According to r²SCAN+rVV10, SrTeS2 (P-421m) has a mass per unit volume of 4.72 g/cm^3, an energy relative to competing phases of 80 meV/atom and a cohesive energy (E_coh) of 3.84 eV atom⁻¹.
According to GGA-PBEsol, alpha-MgH₂ (P4₂/mnm, no. 136) (+0.5% [110] uniaxial strain) (remark: doubtful) has a tension-positive uniaxial stress of 0.432 GPa.
According to r²SCAN, NiP (Cmc2₁, no. 36) has a mean atomic volume of 12.2 Å³/atom. In the lab, NiP (Pbca) shows a volume of 12.72 Å³/atom (diffraction).
According to GGA-PBEsol, NbWCo6 (P-6m2) has a lowest Γ-point phonon frequency excluding acoustic modes (imaginary reported as negative) of 123.5 cm-1, a phonon-limited basal-plane resistivity at 300 K of 17.21 μΩ·cm, a phonon-limited resistivity along the c axis at 300 K of 10.99 μΩ·cm, an electron-phonon coupling constant λ of 0.213 and a mean free path of electrons at 300 K of 8.422 nm.
At the DD-r²SCANH with spin-orbit coupling level, NaLu₂TaO₄F₄ (I4̄2m, no. 121) shows a theoretical band-gap energy of 9.00 eV.
At the TPSS level, AuCu3-type ScIn₃ (Pm3̄m, no. 221) (remark: doubtful: it includes the strain energy of another functional's geometry) shows a formation enthalpy of -0.34 eV atom⁻¹.
At the HSE level, Ga₄(BO₃)₃F₃ (P2, no. 3) shows a theoretical smallest direct band-gap energy Eg,dir of 6.21 eV.
According to r²SCAN, TiNiSi-type LaPtSn has a mass per unit volume of 10.37 g/cm^3, an energy relative to competing phases of 14 meV/atom, a cohesive energy (E_coh) of 5.44 eV atom⁻¹ and a total density of states (TDOS) at EF of 0.67 per eV per atom.
At the GGA-PBE level, Cs₅GdS₄ (P4₂/nmc, no. 137) shows a mass per unit volume of 3.54 g/cm^3, an energy relative to competing phases of 77 meV/atom and a cohesive energy (E_coh) of 3.23 eV atom⁻¹.
According to r²SCAN, KNi₂SbTe₂ (P6₃/mmc, no. 194) has a mass per unit volume of 6.26 g/cm^3, an energy relative to competing phases of 28 meV/atom, a cohesive energy (E_coh) of 3.34 eV atom⁻¹ and a total density of states (TDOS) at EF of 0.39 per eV per atom.
According to PET-OMAD-S (machine-learned potential), TlI (Fm3̄m, no. 225) has a bulk modulus B of 17 GPa. As measured, TlI (Cmcm) has a bulk modulus of 17.1 GPa.
According to r²SCAN+D4, GaTeI (P3m1, no. 156) has a net magnetization of 0.00 μ_B/atom.
According to PET-OMat-S+D3(BJ) (machine-learned potential), a two-dimensional (2D) nanosheet of MoSTe (P3̄m1, no. 164) (3-layer) has an energy of cleavage of 0.56 J/m2.
At the r²SCAN+U level, CrVMo2O6 (R3) shows a mass per unit volume of 5.93 g/cm^3 and an energy relative to competing phases of 7 meV/atom.
At the r²SCAN level, La₄HfTi₃O₁₄ (R3̄m, no. 166) (remark: doubtful: it includes the strain energy of another functional's geometry) shows an energy of mixing ΔE_mix (reference states: La₂Hf₂O₇ and La₂Ti₂O₇, both in space group Fd3̄m) of 2.112 meV/atom.
At the r²SCAN level, Na₃SbO₄ (P2/c, no. 13) shows a mass per unit volume of 4.36 g/cm^3, an energy relative to competing phases of -101 meV/atom and a cohesive energy (E_coh) of 3.97 eV atom⁻¹.
At the r²SCAN, from the optical spectrum level, BaPbSn₂ (P4/mmm, no. 123) shows a Drude plasma energy ħω_p of 4.16 eV.
At the r²SCAN level, Sr₂MnAlAsO₃ (P4/nmm, no. 129) shows a mass per unit volume of 5.20 g/cm^3 and a cohesive energy (E_coh) of 5.22 eV atom⁻¹.
At the r²SCAN+rVV10 level, PtPoO₄ (P2₁/c, no. 14) shows a mass per unit volume of 9.97 g/cm^3, an energy relative to competing phases of 25 meV/atom and a cohesive energy (E_coh) of 4.22 eV atom⁻¹.
According to r²SCAN, LiHB₂O₄ (P1, no. 1) has a mass per unit volume of 2.15 g/cm^3, an energy relative to competing phases of 57 meV/atom and a cohesive energy (E_coh) of 5.71 eV atom⁻¹.
At the r²SCAN level, Mg₂AsI (P6₃mc, no. 186) shows a mean atomic volume of 27.0 Å³/atom.
According to r²SCAN+U, CrWCl6 (R3) has a formation enthalpy of -1.10 eV atom⁻¹.
At the r²SCAN level, WOs₃B (P6₃/mmc, no. 194) shows a net magnetization of 0.00 μ_B/atom.
At the r²SCAN with the coupling to phonons level, TiNb₂ (C2/m, no. 12) shows a linear specific heat coefficient at the r2SCAN level of 18.82 mJ/(mol K²).